We ran DFT-r2SCAN on Be₄ThN₄ in I422, #97 and found that its heat of formation is -1.07 eV/atom.

When Zn₄Ga₂Al in R-3m, #166 is calculated with DFT-r2SCAN, the unscreened Drude plasma energy is 9.42 eV, the lowest of the three principal unscreened plasma energies is 9.08 eV, the lowest plasmon excitation energy is 13.57 eV, the −Re(ε)/Im(ε) at a wavelength of 633 nm is 1.8, the solar absorptance of an opaque sample is 12 % and the visible light transmittance of a 10 nm film is 9 %.

When lutetium aluminum garnet (Lu₃Al₅O₁₂) is calculated with DFT-r2SCAN (remark: without LO-TO splitting), the highest optical phonon frequency at Γ is 886 cm^-1. Measurements on Lu3Al5O12 (Ia-3d) find a highest zone-centre phonon of 864 cm⁻¹ (polycrystal, doped, 295 K, Raman scattering).

We ran an optimally tuned hybrid with spin-orbit coupling on BaLaRhTiO₆ in P2₁/m, #11 and found that its calculated E_gap is 2.61 eV.